Calculated properties

Compound, Symmetry, System, experimental value, Functional, Remark, Result
TlSrAcBr6, P-31c, -, -, r2SCAN+rVV10, -, Vzz at the Tl nucleus 3.37 ×10²¹ V/m²; Tl quadrupolar asymmetry parameter ηQ 0.00; Vzz at the Sr nucleus 1.14 ×10²¹ V/m²; Sr quadrupolar asymmetry parameter ηQ 0.00; modulus of the strontium nuclear quadrupole coupling e²Qq/h 8.41 MHz; highest Sr NQR frequency 1.40 MHz
Bi5O7I, Ibca, -, "band gap = 2.59 eV (orthorhombic, powder, UV-Vis diffuse reflectance)", HSE06 hybrid DFT, -, calculated VBM–CBM gap 3.70 eV
Cd3Zn3S2Te4, Cm, -, -, r2SCAN+D3(BJ), -, volume 28.0 A^3/atom
MnInZrS3, Cmcm, -, -, r2SCAN meta-GGA, has imaginary modes; without LO-TO splitting, highest-frequency Γ mode without LO–TO splitting 338 cm⁻¹
Ag6VF12(10-11) surface, R-3, "outermost layer AgF2, subsurface Ag", -, r2SCAN meta-GGA, -, calculated energy gap at the surface 0.14 eV
Y2CuZn2, C2/m, -, -, r2SCAN meta-GGA, -, "n(Y 4d) per atom summed over filled states 2.4; yttrium 4d band centre (filled states only, Fermi level at zero) -1.73 eV; n(Cu 3d) per atom summed over filled states 9.7; copper 3d band centre (filled states only, Fermi level at zero) -3.19 eV; n(Zn 3d) per atom summed over filled states 9.9; zinc 3d band centre (filled states only, Fermi level at zero) -7.29 eV"
Sc2Te3, C2/m, -, -, r2SCAN+SOC, "The undoped crystal's own electrons and holes change the coefficient by 10 μV/K or more up to 10¹⁹ per cm³ at 300 K, up to 10²⁰ at 600 K and up to 10²⁰ at 900 K, and the second set's often at heavier doping and lower temperature too. Those values, of which some even have their sign reversed, hang on the overlap, and on giving electrons and holes the same relaxation time. r2SCAN can close a real gap. HSE06 gives these bands a gap of 0.22 eV", intrinsic thermopower at 300 K -19 μV K⁻¹; intrinsic thermopower at 600 K -17 μV K⁻¹; intrinsic thermopower at 900 K -14 μV K⁻¹
ScMgAu4, C2/m, -, -, r2SCAN meta-GGA, -, unscreened plasma energy of the conduction electrons 5.61 eV; unscreened plasma energy (minimum over polarisation directions) 5.34 eV; lowest-energy plasmon 10.45 eV; Q_LSP (−ε′/ε″) at 633 nm 0.27; total solar absorptance of an opaque surface 42 %; luminous transmittance of a 10 nm thick film 33 %
SiTe2, P21/c, -, -, r2SCAN+rVV10, -, ratio of bulk to shear moduli (K/G) 1.87; longitudinal wave speed cL 2.29 km/s; transverse acoustic velocity 1.28 km/s; average acoustic velocity 1.42 km/s; Debye temperature 131 K; minimum phonon thermal conductivity 0.26 W/m·K
Sr2CuO2Br, R-3m, "La_Sr defect, optimal growth conditions for forming the defect", -, r2SCAN with HSE06 band edges, -, defect formation energy E^f for a mid-gap Fermi level 1.07 eV
Y6SeO12, R-3, -, -, r2SCAN meta-GGA, -, frequency of the most intense IR-active phonon 411 cm⁻¹; maximum IR mode intensity 6407 km/mol; total infrared intensity 16081 km/mol; highest polar longitudinal optical phonon frequency 664 cm⁻¹
Rb3Tl3PtO8, R-3m, -, -, r2SCAN meta-GGA, -, calculated lowest direct bandgap 1.45 eV; calculated band-gap energy (incl. SOC) 1.23 eV
Ta4Nb2W3, P-3m1, -, -, r2SCAN meta-GGA, -, lightness (L*) 78; a* (CIELAB colour) 0.00; b* (CIELAB color) 2; chroma in the CIE L*a*b* colour space 2
rocksalt cadmium(II) selenide, -, +1.2% (110) biaxial strain, -, GGA-PBEsol, -, lowest optical phonon frequency at Γ (imaginary shown as negative) 79.73 cm⁻¹
C6H8N6O4, P-1, -, -, r2SCAN+rVV10, -, hull distance 275 meV/atom; E_coh 4.68 eV atom⁻¹; calculated density 1.79 g/cm³
Ti5Si2P2, Cmce, -, -, r2SCAN meta-GGA, -, "plasma frequency ωp 1.96 eV; vF,rms 2.71 ×10⁵ m/s; ρ·λ 37.1 ×10⁻¹⁶ Ω m²; lowest free-carrier plasma energy 1.72 eV; maximum plasma frequency 2.10 eV; ρλ product along the best axis 33.0 ×10⁻¹⁶ Ω m²"